DFT results

compound, symmetry, case, method, remark, result, measured
La4Zr3TiSi4, I-42m, -, DFT (r2SCAN), -, density of states within about 0.4 eV of the Fermi level 1.102 states/eV per atom; energy of mixing from LaZrSi and LaTiSi in the P4/nmm structure 7.566 meV/atom, -
Ca5Mg4Rh4, I4/m, -, DFT (r2SCAN), -, states at the Fermi level per eV per atom of its element (Ca 3d) 0.28; states at the Fermi level per eV per atom of its element (Rh 4d) 0.28, -
Li2MoSiN4, "I-4, no. 82", -, r²SCAN + spin-orbit coupling, -, r2SCAN gap with the coupling 2.30 eV, -
BaSr2Pb3Se6, "C2/m, no. 12", -, DFT (r2SCAN), -, formation energy -1.5 eV/atom, -
SmZnAsO, "R-3m, no. 166", start: r²SCAN, G0W0 from r²SCAN, 4f levels left out, least direct gap by G0W0 from r2SCAN 1.91 eV; excess of the least direct gap over the band gap by G0W0 from r2SCAN 0.10 eV, SmZnAsO (P4/nmm): band gap = 1.9 eV (optical)
La5O4(SeO3)2Cl3, "C2/m, no. 12", -, DFT (r2SCAN), -, distance to the next valence band 0.06 eV, -
Na2CuZnF6, "P21/c, no. 14", -, DFT (r2SCAN), -, energy above hull 14 meV/atom; cohesive energy 3.81 eV/atom; density 4.14 g/cm³, -
RbVP2S7, "C2, no. 5", temperature: 300 K, r²SCAN+rVV10, -, median free path (heat carriers) 3.8 nm; median speed (heat carriers) 1.5 km/s; median lifetime (heat carriers) 2.5 ps, -
Tl2PtCl5Br, "I4mm, no. 107", "(100) slab, t_film = 13.8 Å", BEEF-vdW, -, surface ionization energy 7.1 eV, -
InGaAl4N3P3, "Cm, no. 8", uniaxial strain ∥ [100]: -1.5%, DFT-PBEsol, -, lowest optical phonon at the zone centre (negative if imaginary) 86.72 cm⁻¹, -
CsCl-type LaIn, -, -, DFT (r2SCAN), -, plasma energy 3.2 eV; root mean square Fermi speed 0.54 ×10⁶ m/s; states of both spins at Fermi level 0.42 per eV per atom; electron phonon coupling lambda 0.25; transport electron phonon coupling 0.40; phonon energy below which half of the transport coupling lies 4.2 meV, -
B5As3S3, "Pna21, no. 33", Ge substitutional on As (Ge(As)), "r²SCAN+rVV10, against HSE06's band edges", -, "dopant acceptor level above the valence-band top 0.45 eV; defect's deepest level, from the nearer band edge 0.45 eV", -
SrPb2PuO6, "C2/m, no. 12", -, r²SCAN+U, -, energy above hull 89 meV/atom; density 8.15 g/cm³, -
IrPt2Cu, Cmmm, -, DFT (r2SCAN), -, shear modulus 122 GPa; Young's modulus 320 GPa; Poisson ratio 0.31; density 18.9 g/cm³; hydrostatic bulk modulus 274 GPa; universal anisotropy index 0.38, -
Cs2Rb2IrO4, "C2/m, no. 12", -, DFT (r2SCAN), -, formation energy -1.3 eV/atom, -
W5As4, I4/m, -, DFT-PBEsol, -, shear modulus 98 GPa; Young's modulus 251 GPa, -
PbGe(PO4)2, C2/c, -, r²SCAN + spin-orbit coupling, -, valence spin splitting 0.00 meV; valence spin splitting coefficient α 0.00 eV Å; conduction spin splitting 0.00 meV; conduction spin splitting coefficient α 0.00 eV Å, -
LiCa8Mn15Sb16, "Cm, no. 8", -, r²SCAN+rVV10, -, bulk modulus 47 GPa, -
ordered Ga0.875Al0.125Sb, "F-43m, no. 216", "Sb antisite on the Ga site (Sb(Ga)), site at 0 0 0, multiplicity 4, Wyckoff letter a", hybrid DFT (HSE06), further charges may be stable, zero phonon line (electron capture at charge +2) 0.48 eV; relaxation energy (electron capture at charge +2) 0.13 eV; mean phonon energy (electron capture at charge +2) 18 meV; lower bound on the Huang Rhys factor (electron capture at charge +2) 7.5; classical barrier to nonradiative capture (electron capture at charge +2) 0.23 eV; emission peak if radiative (electron capture at charge +2) 0.35 eV, -
α-cristobalite GeO2, P41212, -, DD-RSH-CAM, -, theoretical smallest direct gap 8.270 eV, "GeO2 (rutile, P42/mnm): band gap = 4.68 eV (10 K, optical absorption)"
Ag2CrTe4, "Imma, no. 74", -, r²SCAN+rVV10, -, largest spin moment within a sphere 2.99 μB; best other order less best altermagnet -44 meV per magnetic atom, -
HfCuGe, Pnma, -, DFT (r2SCAN), -, mean surface energy of the equilibrium shape 1.70 J/m²; share of the equilibrium shape on its main form of face 30 %; flatness of the equilibrium shape 1.03; elongation of the equilibrium shape 1.02; sphericity of the equilibrium shape 0.95; formation energy of a 5 nm particle -0.323 eV per atom, -
UCrP, "P21/m, no. 11", -, DFT (r2SCAN), -, field gradient Vzz (Cr) 2.08 ×10²¹ V/m²; field gradient's asymmetry (Cr) 0.03; quadrupole coupling size (Cr) 7.55 MHz; highest NQR line (Cr) 3.77 MHz; field gradient Vzz (P) 0.67 ×10²¹ V/m²; field gradient's asymmetry (P) 0.59, -
Ti4Fe2O, Fd-3m, -, r²SCAN + spin-orbit coupling, -, spin magnetisation 0.19 T, -
TaAl2F8, "C2/m, no. 12", -, r²SCAN+rVV10, -, lowest optical phonon at the zone centre (negative if imaginary) -134.7 cm⁻¹, -
Nb4AuIn, Cmmm, -, DFT (r2SCAN), -, plasma energy (a) 5.8 eV; plasma energy (b) 3.9 eV; plasma energy (c) 5.3 eV, -
La4Al2N3, "P-3m1, no. 164", -, DFT-PBEsol, -, density 5.79 g/cm³; energy above competing phases 172 meV/atom; states at Fermi level 0.36 per eV per atom, -
Sr8Be2GeSi5B4O28, P1, -, DFT (r2SCAN), without LO-TO splitting, highest zone-center phonon 1428 cm-1, -
Ag5ZnGa4, "C2/m, no. 12", -, DFT (r2SCAN), -, interband ε2 (0.5 eV) 96; interband ε2 (0.75 eV) 68; interband ε2 (1 eV) 40; interband ε2 (1.25 eV) 37; interband ε2 (1.5 eV) 33; interband ε2 (2 eV) 24, -
MgGa2H2F6, "C2/m, no. 12", -, r²SCAN+rVV10, -, magnetic moment 0.0 μB/atom, -
Mg3PdIn, "C2/m, no. 12", -, DFT (r2SCAN), -, wavelength (dip in reflectance) 650 nm; reflectance (dip in reflectance) 62 %, -
Y4BiAs3, "P63/mmc, no. 194", -, r²SCAN+rVV10, -, interband ε2 (3 eV) 10; interband ε2 (5 eV) 9.3, -